First-principles data

| Crystal | Symmetry | Case | Functional | Remark | Result | measured |
|---|---|---|---|---|---|---|
| aluminum indium nitride (Al2InN3) | P-3m1, trigonal | - | DFT-PBEsol | - | volume 10 Å^3/atom | - |
| cesium barium iodide (CsBaI3) | Pnma, orthorhombic | species: H2O | r2SCAN+rVV10 | - | exothermicity of the H2O uptake reaction 0.90 eV per molecule; first-step H2O uptake by mass 2.8 % | - |
| silver chloride (AgCl) | - | (001) film, roughly 11 Å in thickness, outermost Ag sites occupied by Li | revPBE | - | calculated E_g (direct) 3.333 eV | - |
| BaCO3 | R3m, rhombohedral | - | DFT-PBEsol | - | elastic constant C13 35.55 GPa; elastic constant C33 38.70 GPa; elastic constant C44 20.02 GPa; isotropic Poisson ratio (VRH) 0.286; isotropic aggregate V_P 4.241 km/s; polycrystalline shear wave velocity 2.321 km/s | - |
| IrAgCu2 intermetallic | P3m1, trigonal | - | PET-OMAD-S (machine-learned potential) | without LO-TO splitting | highest optical phonon frequency at Γ 245 cm⁻¹ | - |
| cesium iron fluoride (Cs7Fe2F11) | Cmmm, orthorhombic | - | r2SCAN+U | - | magnetic moment 0.0 μB per atom | - |
| thallium mercury fluoride (TlHg4F5) | P4/nmm, tetragonal | - | r2SCAN+rVV10 | - | D_calc 10.04 g/cc; signed distance to the hull of all other phases (positive above) 5 meV per atom; energy of cohesion 2.45 eV per atom | - |
| gallium aluminum nitride (Ga2AlN3) | I-4m2, tetragonal | neutral missing N atom (next to 4 Ga), 30 atoms per supercell | DFT-PBE | - | net spin magnetization integrated over the cell 0.960 Bohr magnetons; largest local spin magnetic moment μ_spin 0.080 Bohr magnetons | - |
| BaB2S4 | I422, tetragonal | temperature: 300 | DFT-r2SCAN | - | fractional four-phonon contribution to the inverse lifetime of heat-carrying phonons at 300 K from Boltzmann transport theory at the r2SCAN level 6 %; mean free path above which phonons carry half of the heat at 300 K (Boltzmann transport, r²SCAN) 21.0 nm | - |
| InBP2 | P3m1, trigonal | in the unit cell of GaBP2 | PET-OMAD-S (machine-learned potential) | - | lowest optical-branch frequency at the BZ center (negative for an imaginary mode) 17.04 cm⁻¹ | - |
| MgSbAsO6 | P312, trigonal | - | a calculation of effective masses (r2SCAN on HSE06's structure, without spin-orbit coupling) | - | hole effective mass in the lightest direction 1.92 m_e; hole effective mass in the heaviest direction 16.64 m_e; splitting between the top two valence bands at the VBM 0.49 eV; smallest splitting between the lowest and next conduction bands near the conduction band minimum 2.75 eV; smallest energy separation to the next band among states near the valence band maximum 0.07 eV | - |
| yttrium aluminum silicide (YAl2Si2) | P-3m1, trigonal | - | DFT-PBEsol | - | phonon-limited TCR at 300 K 0.39 % per K | - |
| RbZn4P3 | P4/mmm | - | DFT-r2SCAN | - | D_calc 4.43 g/cc; signed distance to the hull of all other phases (positive above) -19 meV per atom; energy of cohesion 2.50 eV per atom | - |
| Cu2Hg(CN)4 | P1, triclinic | - | r2SCAN+rVV10 | - | D_calc 4.18 g/cc; energy of cohesion 4.88 eV per atom | - |
| ordered Ga1.5Al0.5O3 | Cm, monoclinic | -0.5% (001) biaxial strain | HSE06@PBE | - | calculated band gap E_g 4.5 eV | Ga1.5Al0.5O3 (alloy, monoclinic beta, C2/m): band gap = 5.15 eV (film, XPS energy loss onset) |
| zinc-blende BP | - | +1.5% (001) biaxial strain | PBEsol on HSE06 bands with spin–orbit coupling | - | orientation-averaged electron mobility at 300 K 2087 cm²/Vs; average electron mobility in the strained plane at 300 K 2922 cm²/Vs; 300 K electron mobility, perpendicular to the plane of strain 415.8 cm²/Vs; μ_h (300 K, directional average) 4529 cm²/Vs; average μ_h in the strain plane at 300 K 5077 cm²/Vs; mobility of holes along the normal to the strained plane at T = 300 K 3431 cm²/Vs | BP (F-43m): hole mobility = 500 cm²/(V s) (1e+18 carriers per cm³, 295 K); unstrained BP (zincblende, F-43m): electron mobility = 120 cm²/(V s) |